First-principles data

crystal & symmetry & theory & result & experiment \\
\hline
CrNiPt & Imm2, orthorhombic & r2SCAN meta-GGA & E above hull 104 meV atom⁻¹; cohesive energy E$_{c}$ 4.82 eV/atom; density of states at the Fermi level 0.90 per eV per atom; Sommerfeld parameter γ from the bare DOS at E$_{F}$ 6.36 mJ/(mol K²); ρ 13.03 g/cm³; formation energy per atom including spin-orbit coupling -0.211 eV/atom & - \\
WRu$_{3}$ & I4/mmm, tetragonal & r2SCAN meta-GGA & E above hull 80 meV atom⁻¹; cohesive energy E$_{c}$ 6.69 eV/atom; density of states at the Fermi level 0.80 per eV per atom; Sommerfeld parameter γ from the bare DOS at E$_{F}$ 7.52 mJ/(mol K²); ρ 14.33 g/cm³; formation energy per atom including spin-orbit coupling 0.034 eV/atom & - \\
Cu$_{2}$AsS$_{4}$ & I-42m, tetragonal & r2SCAN meta-GGA & E above hull 73 meV atom⁻¹; cohesive energy E$_{c}$ 3.40 eV/atom; density of states at the Fermi level 0.81 per eV per atom; Sommerfeld parameter γ from the bare DOS at E$_{F}$ 13.30 mJ/(mol K²); ρ 3.92 g/cm³ & - \\
SrYNi$_{2}$P$_{2}$ & P6$_{3}$/mmc, hexagonal & r2SCAN meta-GGA & E above hull 14 meV atom⁻¹; cohesive energy E$_{c}$ 4.82 eV/atom; density of states at the Fermi level 0.30 per eV per atom; Sommerfeld parameter γ from the bare DOS at E$_{F}$ 4.20 mJ/(mol K²); ρ 5.39 g/cm³ & - \\
MoFe4Ir15 & P4/mmm & r2SCAN meta-GGA & E above hull 16 meV atom⁻¹; cohesive energy E$_{c}$ 6.70 eV/atom; density of states at the Fermi level 0.79 per eV per atom; Sommerfeld parameter γ from the bare DOS at E$_{F}$ 37.0 mJ/(mol K²); ρ 19.09 g/cm³; formation energy per atom including spin-orbit coupling -0.148 eV/atom & - \\
Ca2MgGa3Al4 & P-4m2 & r2SCAN meta-GGA & E above hull 44 meV atom⁻¹; cohesive energy E$_{c}$ 3.20 eV/atom; density of states at the Fermi level 0.22 per eV per atom; Sommerfeld parameter γ from the bare DOS at E$_{F}$ 5.3 mJ/(mol K²); ρ 3.39 g/cm³ & - \\
V$_{5}$Fe$_{3}$ & P4/mmm, tetragonal & r2SCAN meta-GGA & E above hull 19 meV atom⁻¹; cohesive energy E$_{c}$ 4.75 eV/atom; density of states at the Fermi level 0.74 per eV per atom; Sommerfeld parameter γ from the bare DOS at E$_{F}$ 13.92 mJ/(mol K²); ρ 6.86 g/cm³ & - \\
Li$_{2}$CdPb & F-43m, cubic & r2SCAN meta-GGA & E above hull 11 meV atom⁻¹; cohesive energy E$_{c}$ 2.06 eV/atom; density of states at the Fermi level 0.11 per eV per atom; Sommerfeld parameter γ from the bare DOS at E$_{F}$ 1.00 mJ/(mol K²); ρ 6.69 g/cm³; formation energy per atom including spin-orbit coupling -0.307 eV/atom & - \\
Sc$_{2}$Mg$_{2}$Rh & I4/mmm, tetragonal & r2SCAN meta-GGA & E above hull 4 meV atom⁻¹; cohesive energy E$_{c}$ 3.83 eV/atom; density of states at the Fermi level 0.54 per eV per atom; Sommerfeld parameter γ from the bare DOS at E$_{F}$ 6.40 mJ/(mol K²); ρ 3.90 g/cm³ & - \\
HfAlB$_{4}$ & Immm, orthorhombic & r2SCAN meta-GGA & E above hull 93 meV atom⁻¹; cohesive energy E$_{c}$ 6.26 eV/atom; density of states at the Fermi level 0.17 per eV per atom; Sommerfeld parameter γ from the bare DOS at E$_{F}$ 2.34 mJ/(mol K²); ρ 7.34 g/cm³; formation energy per atom including spin-orbit coupling -0.473 eV/atom & - \\
Cs$_{2}$AgAuCl$_{6}$ & Fm-3m, cubic & r²SCAN+rVV10 & E above hull 32 meV atom⁻¹; cohesive energy E$_{c}$ 2.99 eV/atom; density of states at the Fermi level 0.23 per eV per atom; Sommerfeld parameter γ from the bare DOS at E$_{F}$ 5.4 mJ/(mol K²); ρ 4.88 g/cm³; formation energy per atom including spin-orbit coupling -1.352 eV/atom & - \\
IrZn$_{2}$ & Pnma, orthorhombic & r2SCAN meta-GGA & E above hull 36 meV atom⁻¹; cohesive energy E$_{c}$ 3.62 eV/atom; density of states at the Fermi level 0.30 per eV per atom; Sommerfeld parameter γ from the bare DOS at E$_{F}$ 2.10 mJ/(mol K²); ρ 13.09 g/cm³; formation energy per atom including spin-orbit coupling -0.243 eV/atom & - \\
CaSn2Ge & P4/mmm & r2SCAN meta-GGA & E above hull 144 meV atom⁻¹; cohesive energy E$_{c}$ 3.39 eV/atom; density of states at the Fermi level 0.29 per eV per atom; Sommerfeld parameter γ from the bare DOS at E$_{F}$ 2.76 mJ/(mol K²); ρ 5.95 g/cm³; formation energy per atom including spin-orbit coupling -0.270 eV/atom & - \\
Li3MnSb4O12 & P1 & r²SCAN+U & E above hull 74 meV atom⁻¹; density of states at the Fermi level 0.07 per eV per atom; Sommerfeld parameter γ from the bare DOS at E$_{F}$ 3.2 mJ/(mol K²); ρ 5.71 g/cm³; formation energy per atom including spin-orbit coupling -1.823 eV/atom & - \\
TaCuZn & I4mm & r2SCAN meta-GGA & E above hull 75 meV atom⁻¹; cohesive energy E$_{c}$ 4.47 eV/atom; density of states at the Fermi level 0.47 per eV per atom; Sommerfeld parameter γ from the bare DOS at E$_{F}$ 3.30 mJ/(mol K²); ρ 11.99 g/cm³; formation energy per atom including spin-orbit coupling -0.024 eV/atom & - \\
CaInBi & Pnma, orthorhombic & r²SCAN+rVV10 & E above hull 66 meV atom⁻¹; cohesive energy E$_{c}$ 3.07 eV/atom; density of states at the Fermi level 0.24 per eV per atom; Sommerfeld parameter γ from the bare DOS at E$_{F}$ 1.71 mJ/(mol K²); ρ 6.54 g/cm³; formation energy per atom including spin-orbit coupling -0.589 eV/atom & - \\
Mn2Co4Zn3 & P-3m1 & r2SCAN meta-GGA & E above hull 90 meV atom⁻¹; cohesive energy E$_{c}$ 3.34 eV/atom; density of states at the Fermi level 0.83 per eV per atom; Sommerfeld parameter γ from the bare DOS at E$_{F}$ 17.73 mJ/(mol K²); ρ 8.32 g/cm³ & - \\
Ti2NiPt & P4/mmm & r2SCAN meta-GGA & E above hull 63 meV atom⁻¹; cohesive energy E$_{c}$ 5.60 eV/atom; density of states at the Fermi level 0.74 per eV per atom; Sommerfeld parameter γ from the bare DOS at E$_{F}$ 7.00 mJ/(mol K²); ρ 10.13 g/cm³; formation energy per atom including spin-orbit coupling -0.670 eV/atom & - \\
Mn3Si & Pmmn & r2SCAN meta-GGA & E above hull 53 meV atom⁻¹; cohesive energy E$_{c}$ 3.82 eV/atom; density of states at the Fermi level 0.49 per eV per atom; Sommerfeld parameter γ from the bare DOS at E$_{F}$ 4.56 mJ/(mol K²); ρ 6.43 g/cm³ & Mn3Si (Fm-3m): Sommerfeld coefficient = 68.8 mJ/(mol K²) (roughly, at low temperatures, from the heat capacity, on a polycrystal); Mn3Si (high temperature form): density = 6.6 g/cm³ (pycnometry) \\
Sr$_{2}$Au$_{4}$In$_{2}$Al & I4/mmm, tetragonal & r2SCAN meta-GGA & E above hull 124 meV atom⁻¹; cohesive energy E$_{c}$ 3.42 eV/atom; density of states at the Fermi level 0.36 per eV per atom; Sommerfeld parameter γ from the bare DOS at E$_{F}$ 7.65 mJ/(mol K²); ρ 9.34 g/cm³; formation energy per atom including spin-orbit coupling -0.565 eV/atom & - \\
Sr$_{2}$Ti$_{2}$O$_{5}$ & Imma, orthorhombic & r2SCAN meta-GGA & E above hull 70 meV atom⁻¹; cohesive energy E$_{c}$ 6.19 eV/atom; density of states at the Fermi level 0.24 per eV per atom; Sommerfeld parameter γ from the bare DOS at E$_{F}$ 5.13 mJ/(mol K²); ρ 4.80 g/cm³ & - \\
Au$_{3}$Bi$_{4}$ & C2/m, monoclinic & r²SCAN+rVV10 & E above hull 23 meV atom⁻¹; cohesive energy E$_{c}$ 3.07 eV/atom; density of states at the Fermi level 0.44 per eV per atom; Sommerfeld parameter γ from the bare DOS at E$_{F}$ 7.28 mJ/(mol K²); ρ 12.77 g/cm³; formation energy per atom including spin-orbit coupling 0.022 eV/atom & - \\
Mo2IrPt & Pmmm & r2SCAN meta-GGA & E above hull 29 meV atom⁻¹; cohesive energy E$_{c}$ 6.33 eV/atom; density of states at the Fermi level 0.67 per eV per atom; Sommerfeld parameter γ from the bare DOS at E$_{F}$ 6.36 mJ/(mol K²); ρ 16.07 g/cm³; formation energy per atom including spin-orbit coupling -0.312 eV/atom & - \\
ZrNb$_{5}$C$_{5}$ & C2/m, monoclinic & r2SCAN meta-GGA & E above hull 49 meV atom⁻¹; cohesive energy E$_{c}$ 7.61 eV/atom; density of states at the Fermi level 0.33 per eV per atom; Sommerfeld parameter γ from the bare DOS at E$_{F}$ 8.5 mJ/(mol K²); ρ 7.47 g/cm³ & - \\